According to r2SCAN+U, monoclinic Mn1 O6 Te1 Y1 [C2/c, no. 15] has a formation energy of -2.28 eV/atom.

At the rVV10 level, monoclinic Ga4 In4 Se7 Te1 [Pm, no. 6] shows a formation energy of -0.47 eV/atom.

According to r2SCAN, monoclinic Cu1 La2 N1 P1 [P2<sub>1</sub>/m, no. 11] has a formation energy of -1.24 eV/atom.

At the SevenNet-0+D3(BJ) (machine-learned potential) level, tetragonal Ba2 F2 Hg1 Se2 [P-4m2, no. 115] shows a formation energy of -2.36 eV/atom.

According to rVV10, monoclinic Hf1 Nb2 S9 [P2<sub>1</sub>/m, no. 11] has a formation energy of -0.94 eV/atom.

At the HSE06 level, cubic Fe2 In1 Nb1 [Fm-3m, no. 225] shows a formation energy of 0.48 eV/atom.

According to PET-OMat (a learned potential that was trained on PBE), at its own relaxed structure and not DFT's, Ni2TiAl [Fm-3m] has a formation energy of -0.63 eV/atom.

At the PET-MAD-S 1.6 (machine-learned potential) level, WTiZrSnS8 [P-1] shows a formation energy of -1.09 eV/atom.

At the r2SCAN+rVV10 level, tetragonal In2 Ni1 Rh1 [P4/mmm, no. 123] shows a formation energy of -0.32 eV/atom.

According to r2SCAN, orthorhombic Ga5 Mg3 [Cmcm, no. 63] has a formation energy of -0.13 eV/atom.

At the vdW-DF-cx level, orthorhombic Bi2 O6 W1 [Pca2<sub>1</sub>, no. 29] shows a formation energy of -1.80 eV/atom. Experimentally, it has a formation enthalpy of -1441 kJ/mol (oxide-melt solution calorimetry).

At the r2SCAN level, Ruddlesden–Popper Sr<sub>3</sub>Ti<sub>2</sub>O<sub>7</sub> [I4/mmm, no. 139] shows a formation energy of -3.39 eV/atom.

According to r2SCAN0, grossite CaAl<sub>4</sub>O<sub>7</sub> has a formation energy of -3.38 eV/atom. Experiment gives CaAl4O7 (C2/c) a formation enthalpy of -4023 kJ/mol (monoclinic).

According to r2SCAN, Ho2Pt3Al9 [Cmcm] has a formation energy of -0.91 eV/atom.

At the r2SCAN+U level, trigonal Ba1 F6 Mo1 Tl1 [P-31c, no. 163] shows a formation energy of -3.04 eV/atom.

At the r2SCAN level, CoAl2Si [P-3c1] shows a formation energy of -0.28 eV/atom.

According to r2SCAN, rhombohedral Ge3 Li1 Sb1 Te5 [R3m, no. 160] has a formation energy of -0.21 eV/atom.

According to PET-MAD-S 1.6 (machine-learned potential), monoclinic Ba2 Pb1 Se6 Si1 [C2, no. 5] has a formation energy of -1.16 eV/atom.

At the PBEsol level, Ta2CuCS2 [P3m1] shows a formation energy of -0.79 eV/atom.

According to r2SCAN+rVV10, rhombohedral Al5 As1 P3 Sb1 [R3m, no. 160] has a formation energy of -0.56 eV/atom.

At the r2SCAN level, orthorhombic Ga1 Ni1 Pd1 Pt1 [Pmmm, no. 47] shows a formation energy of -0.42 eV/atom.

At the r2SCAN level, tetragonal Ag1 Mg7 [I4/mmm, no. 139] shows a formation energy of -0.02 eV/atom.

At the r2SCAN+U level, orthorhombic Ba1 Dy1 Fe2 O5 [Pmma, no. 51] shows a formation energy of -2.62 eV/atom.

At the r2SCAN level, orthorhombic Sn3 Ti13 [Amm2, no. 38] shows a formation energy of -0.23 eV/atom.

According to r2SCAN, tetragonal Ge1 Mn1 Ti6 [P-4, no. 81] has a formation energy of -0.21 eV/atom.

At the PBEsol level, monoclinic Ba2 Ir3 Pt1 [Cm, no. 8] shows a formation energy of -0.20 eV/atom.

At the MACE-MPA-0 (machine-learned potential) level, rhombohedral In1 Sb3 Te6 [R-3m, no. 166] (0% unlike-species pairs, R-3m ordering) (remark: doubtful: it includes the strain energy of another functional's geometry) shows a formation energy of -0.19 eV/atom.

At the r2SCAN+rVV10 level, rhombohedral Au1 Bi2 Te1 [R-3m, no. 166] shows a formation energy of -0.06 eV/atom.

At the revTPSS level, ZnY2 [P4/mmm] (remark: doubtful: it includes the strain energy of another functional's geometry) shows a formation energy of -0.22 eV/atom.

At the PBEsol level, orthorhombic Ba1 Y1 [Pmmn, no. 59] shows a formation energy of 0.22 eV/atom.

According to r2SCAN+rVV10, rhombohedral Nb1 Ta3 Te8 [R-3m, no. 166] has a formation energy of -0.42 eV/atom.

At the PBEsol level, orthorhombic B4 Co2 Ta1 [Immm, no. 71] shows a formation energy of -0.59 eV/atom.